DFT results

## tetragonal Ge1 Hf1 O6 Sr2 (I4/m)
hybrid DFT (HSE06) results
theoretical band gap Eg: 6.4 eV

## ZB InP, uniaxial ε_[001] = +1.5%, ε⊥ = 0
GLLB-SC results
theoretical band gap Eg: 1.3 eV
measured: unstrained InP (sphalerite, F-43m): band gap = 1.35 eV (at Γ)

## KClO3 (R3m)
hybrid DFT (HSE06) results
theoretical band gap Eg: 7.1 eV
measured: KClO3 (P21/m): band gap = 8.0 eV (reflection and photoemission yield spectra)

## hexagonal C1 N1 Ta1 V1 (P-6m2)
DFT (LDA) results
theoretical band gap Eg: 0.0 eV

## HfZr3Ni4Sn4 (P-43m)
DFT (LDA) results
theoretical band gap Eg: 0.5 eV

## B-Nb2O5 (C2/c)
hybrid DFT (HSE06) results
theoretical band gap Eg: 4.1 eV
measured: Nb2O5 (amorphous): band gap = 3.4 eV

## ZnPd2AuO6 (Cmmm)
DFT (r2SCAN) results
theoretical band gap Eg: 0.0 eV

## kotulskite (PdTe) (P6_3/mmc), +1.5% isotropic strain within the (0001) plane
RPBE+SOC results
theoretical band gap Eg: 0.0 eV
measured: unstrained PdTe (P63/mmc): band gap = 0 eV (a metal, no gap)

## β-Mg2Si
GW (G0W0@PBE) results
theoretical band gap Eg: 0.5 eV
measured: band gap = 0.78 eV (0 K)

## vacancy-ordered double perovskite Cs2PtCl6 (Fm-3m), +1.5% biaxial strain in the (001) plane
GLLB-SC results
theoretical band gap Eg: 3.6 eV
measured: unstrained Cs2PtCl6 (Fm-3m): optical gap = 2.16 eV (powder)

## orthorhombic strontium zirconium oxide Sr2ZrO4 (Cmce)
hybrid DFT (HSE06) results
theoretical band gap Eg: 5.0 eV

## BaYCuS3 (Cmcm)
hybrid DFT (HSE06) results
theoretical band gap Eg: 2.1 eV

## cubic zinc oxide ZnO (F-43m), under biaxial strain of +2.4% in the (001) plane, other dimensions fixed
HSE06@PBE results
theoretical band gap Eg: 2.3 eV
measured: unstrained ZnO (zinc blende, F-43m): band gap = 3.27 eV

## triclinic B2 K1 Na1 S4 (P-1)
hybrid DFT (HSE06) results
theoretical band gap Eg: 3.9 eV

## clausthalite (PbSe), uniaxial ε_[001] = +4.5%, ε⊥ = 0
GW (G0W0@PBEsol) results
theoretical band gap Eg: 0.7 eV
measured: unstrained PbSe (Fm-3m): band gap = 0.27 eV (approximate)

## delta-AlO(OH) (Pmn2_1)
DD-RSH-CAM results
theoretical band gap Eg: 9.9 eV

## monoclinic Ti-Ni-Rh-In compound Ti5Ni7Rh2In5 (C2), spin polarization neglected
DFT (r2SCAN) results
theoretical band gap Eg: 0.0 eV

## hafnium titanium sulfide HfTiS4, atomically thin sheet
hybrid DFT (HSE06) results
theoretical band gap Eg: 1.3 eV

## monoclinic Cs2 Ge1 S4 Zn1 (C2)
r2SCAN+rVV10 results
theoretical band gap Eg: 3.3 eV

## cubic potassium lithium antimonide KLi2Sb (Fm-3m)
hybrid DFT (HSE06) results
theoretical band gap Eg: 2.0 eV

## Al3PN2 (P3m1)
HSE03 results
theoretical band gap Eg: 0.0 eV

## GaGeTe (R-3m)
hybrid DFT (HSE06) results
theoretical band gap Eg: 0.9 eV

## tetragonal cesium strontium tin telluride Cs2SrSnTe4 (I-42m)
hybrid DFT (HSE06) results
theoretical band gap Eg: 2.0 eV

## rock-salt YN (Fm-3m)
DFT (r2SCAN) results
theoretical band gap Eg: 0.6 eV
measured: band gap = 1.5 eV

## PrMgNi4 (F-43m)
DFT (r2SCAN) results
remark: 4f levels left out
theoretical band gap Eg: 0.0 eV

## cubic lithium cadmium arsenide LiCdAs (F-43m), at the lattice parameters of LiZnAs
hybrid DFT (HSE06) results
theoretical band gap Eg: 1.4 eV

## brownmillerite Ca2Al2O5
hybrid DFT (HSE06) results
theoretical band gap Eg: 5.3 eV

## tetragonal LiYO2
hybrid DFT (HSE06) results
theoretical band gap Eg: 6.0 eV

## orthorhombic Ge1 Si3 (Fmm2), uniaxial ε_[100] = +2%, ε⊥ = 0
hybrid DFT (HSE06) results
remark: doubtful: the step to a band edge, which was taken from another method's bands, may not hold here
theoretical band gap Eg: 0.6 eV

## cubic Gd-Bi compound GdBi (Fm-3m)
hybrid DFT (HSE06) results
theoretical band gap Eg: 0.0 eV

## rhombohedral Cu3 Mn1 S3 Se1 (R3m)
r2SCAN+rVV10 results
theoretical band gap Eg: 0.1 eV

## K2PtTe (Cmcm)
hybrid DFT (HSE06) results
theoretical band gap Eg: 0.9 eV